Calculations on AcIn3 in Pm-3m with r2SCAN, harmonic yield a lowest Γ-point optical phonon frequency (r2SCAN, negative if imaginary) of 43 cm-1, a max. phonon frequency at q = 0 (r2SCAN, without NAC) of 122 cm-1, a lowest cell-doubling phonon frequency (r2SCAN, negative if imaginary) of -20 cm-1, a r2SCAN imaginary soft-mode frequency (most negative value, 0 if none) of -20 cm-1 and a highest frequency in the r²SCAN phonon dispersion of 129 cm-1. Calculations on K2TiF6 in Fm-3m with r2SCAN, harmonic yield a lowest Γ-point optical phonon frequency (r2SCAN, negative if imaginary) of -32 cm-1, a max. phonon frequency at q = 0 (r2SCAN, without NAC) of 608 cm-1, a lowest cell-doubling phonon frequency (r2SCAN, negative if imaginary) of -28 cm-1, a r2SCAN imaginary soft-mode frequency (most negative value, 0 if none) of -32 cm-1 and a highest frequency in the r²SCAN phonon dispersion of 677 cm-1. In the lab, K2TiF6 (trigonal, P-3m1) shows a highest zone-centre phonon of 614 cm⁻¹ (powder, Raman and INS). With r2SCAN+rVV10, harmonic, we obtain for NaAuTe in P63/mmc (element: Na) a lowest Γ-point optical phonon frequency (r2SCAN, negative if imaginary) of -13 cm-1, a max. phonon frequency at q = 0 (r2SCAN, without NAC) of 168 cm-1, a lowest cell-doubling phonon frequency (r2SCAN, negative if imaginary) of 17 cm-1, a r2SCAN imaginary soft-mode frequency (most negative value, 0 if none) of -13 cm-1 and a highest frequency in the r²SCAN phonon dispersion of 174 cm-1. Calculations on KIr2Ge2 in I4/mmm with r2SCAN, harmonic yield a lowest Γ-point optical phonon frequency (r2SCAN, negative if imaginary) of 115 cm-1, a max. phonon frequency at q = 0 (r2SCAN, without NAC) of 247 cm-1, a lowest cell-doubling phonon frequency (r2SCAN, negative if imaginary) of -37 cm-1, a r2SCAN imaginary soft-mode frequency (most negative value, 0 if none) of -37 cm-1 and a highest frequency in the r²SCAN phonon dispersion of 249 cm-1. With harmonic phonons (r2SCAN+rVV10, with PBEsol's Born charges), we obtain for Rb2NaGdCl6 in I4/m a lowest Γ-point optical phonon frequency (r2SCAN, negative if imaginary) of 18 cm-1, a max. phonon frequency at q = 0 (r2SCAN, without NAC) of 285 cm-1, a lowest cell-doubling phonon frequency (r2SCAN, negative if imaginary) of 12 cm-1, a r2SCAN imaginary soft-mode frequency (most negative value, 0 if none) of 0 cm-1, a highest frequency in the r²SCAN phonon dispersion of 293 cm-1 and a mean vibrational frequency from the r²SCAN functional of 123 cm-1. With r2SCAN, harmonic, we obtain for Co2NiBe3 in Cmcm (element: Ni) a lowest Γ-point optical phonon frequency (r2SCAN, negative if imaginary) of 152 cm-1, a max. phonon frequency at q = 0 (r2SCAN, without NAC) of 536 cm-1, a lowest cell-doubling phonon frequency (r2SCAN, negative if imaginary) of 108 cm-1, a r2SCAN imaginary soft-mode frequency (most negative value, 0 if none) of 0 cm-1, a highest frequency in the r²SCAN phonon dispersion of 542 cm-1 and a mean vibrational frequency from the r²SCAN functional of 369 cm-1. Calculations on Pb2BrCl3 in R3m with r2SCAN+rVV10, harmonic yield a lowest Γ-point optical phonon frequency (r2SCAN, negative if imaginary) of 31 cm-1, a max. phonon frequency at q = 0 (r2SCAN, without NAC) of 176 cm-1, a lowest cell-doubling phonon frequency (r2SCAN, negative if imaginary) of 16 cm-1, a r2SCAN imaginary soft-mode frequency (most negative value, 0 if none) of 0 cm-1, a highest frequency in the r²SCAN phonon dispersion of 200 cm-1 and a mean vibrational frequency from the r²SCAN functional of 100 cm-1. With r2SCAN, harmonic, we obtain for Li15Ca5YF28 in P4mm a lowest Γ-point optical phonon frequency (r2SCAN, negative if imaginary) of 30 cm-1, a max. phonon frequency at q = 0 (r2SCAN, without NAC) of 623 cm-1, a lowest cell-doubling phonon frequency (r2SCAN, negative if imaginary) of -90 cm-1, a r2SCAN imaginary soft-mode frequency (most negative value, 0 if none) of -90 cm-1 and a highest frequency in the r²SCAN phonon dispersion of 651 cm-1. With r2SCAN+rVV10, harmonic, we obtain for TlInCl2 in Fm-3m a lowest Γ-point optical phonon frequency (r2SCAN, negative if imaginary) of 25 cm-1, a max. phonon frequency at q = 0 (r2SCAN, without NAC) of 140 cm-1, a lowest cell-doubling phonon frequency (r2SCAN, negative if imaginary) of -21 cm-1, a r2SCAN imaginary soft-mode frequency (most negative value, 0 if none) of -21 cm-1 and a highest frequency in the r²SCAN phonon dispersion of 173 cm-1. With r2SCAN, harmonic, we obtain for Sr3WO4F4 in P-43m a lowest Γ-point optical phonon frequency (r2SCAN, negative if imaginary) of 74 cm-1, a max. phonon frequency at q = 0 (r2SCAN, without NAC) of 903 cm-1, a lowest cell-doubling phonon frequency (r2SCAN, negative if imaginary) of 49 cm-1, a r2SCAN imaginary soft-mode frequency (most negative value, 0 if none) of 0 cm-1, a highest frequency in the r²SCAN phonon dispersion of 905 cm-1 and a mean vibrational frequency from the r²SCAN functional of 285 cm-1. Calculations on Cu2CdGeO4 in C222 (element: Cu) with r2SCAN, harmonic (remark: relaxed again to a b axis 10% shorter than its try's) yield a lowest Γ-point optical phonon frequency (r2SCAN, negative if imaginary) of 48 cm-1, a max. phonon frequency at q = 0 (r2SCAN, without NAC) of 785 cm-1, a lowest cell-doubling phonon frequency (r2SCAN, negative if imaginary) of 22 cm-1, a r2SCAN imaginary soft-mode frequency (most negative value, 0 if none) of 0 cm-1, a highest frequency in the r²SCAN phonon dispersion of 821 cm-1 and a mean vibrational frequency from the r²SCAN functional of 324 cm-1. With r2SCAN+rVV10, harmonic, we obtain for Cs2SrH2F2 in I4/mmm a lowest Γ-point optical phonon frequency (r2SCAN, negative if imaginary) of 47 cm-1, a max. phonon frequency at q = 0 (r2SCAN, without NAC) of 941 cm-1, a lowest cell-doubling phonon frequency (r2SCAN, negative if imaginary) of 20 cm-1, a r2SCAN imaginary soft-mode frequency (most negative value, 0 if none) of 0 cm-1, a highest frequency in the r²SCAN phonon dispersion of 998 cm-1 and a mean vibrational frequency from the r²SCAN functional of 260 cm-1. With r2SCAN, harmonic, we obtain for CsCu4S3 in P4/mmm (element: Cu) a lowest Γ-point optical phonon frequency (r2SCAN, negative if imaginary) of 50 cm-1, a max. phonon frequency at q = 0 (r2SCAN, without NAC) of 285 cm-1, a lowest cell-doubling phonon frequency (r2SCAN, negative if imaginary) of 30 cm-1, a r2SCAN imaginary soft-mode frequency (most negative value, 0 if none) of 0 cm-1, a highest frequency in the r²SCAN phonon dispersion of 306 cm-1 and a mean vibrational frequency from the r²SCAN functional of 143 cm-1. Calculations on NaAlBr4 in I-42m with r2SCAN+rVV10, harmonic yield a lowest Γ-point optical phonon frequency (r2SCAN, negative if imaginary) of 38 cm-1, a max. phonon frequency at q = 0 (r2SCAN, without NAC) of 399 cm-1, a lowest cell-doubling phonon frequency (r2SCAN, negative if imaginary) of -14 cm-1, a r2SCAN imaginary soft-mode frequency (most negative value, 0 if none) of -14 cm-1 and a highest frequency in the r²SCAN phonon dispersion of 431 cm-1. With r2SCAN, harmonic, we obtain for MgRhH in P4/mmm a lowest Γ-point optical phonon frequency (r2SCAN, negative if imaginary) of 213 cm-1, a max. phonon frequency at q = 0 (r2SCAN, without NAC) of 1796 cm-1, a lowest cell-doubling phonon frequency (r2SCAN, negative if imaginary) of 91 cm-1, a r2SCAN imaginary soft-mode frequency (most negative value, 0 if none) of 0 cm-1, a highest frequency in the r²SCAN phonon dispersion of 2119 cm-1 and a mean vibrational frequency from the r²SCAN functional of 452 cm-1. With r2SCAN, harmonic, we obtain for Ac3AlN in Pm-3m a lowest Γ-point optical phonon frequency (r2SCAN, negative if imaginary) of 58 cm-1, a max. phonon frequency at q = 0 (r2SCAN, without NAC) of 268 cm-1, a lowest cell-doubling phonon frequency (r2SCAN, negative if imaginary) of -9 cm-1, a r2SCAN imaginary soft-mode frequency (most negative value, 0 if none) of -9 cm-1, a highest frequency in the r²SCAN phonon dispersion of 346 cm-1 and an ω_tilt of the octahedra in r2SCAN (< 0 if imaginary) of -8 cm-1.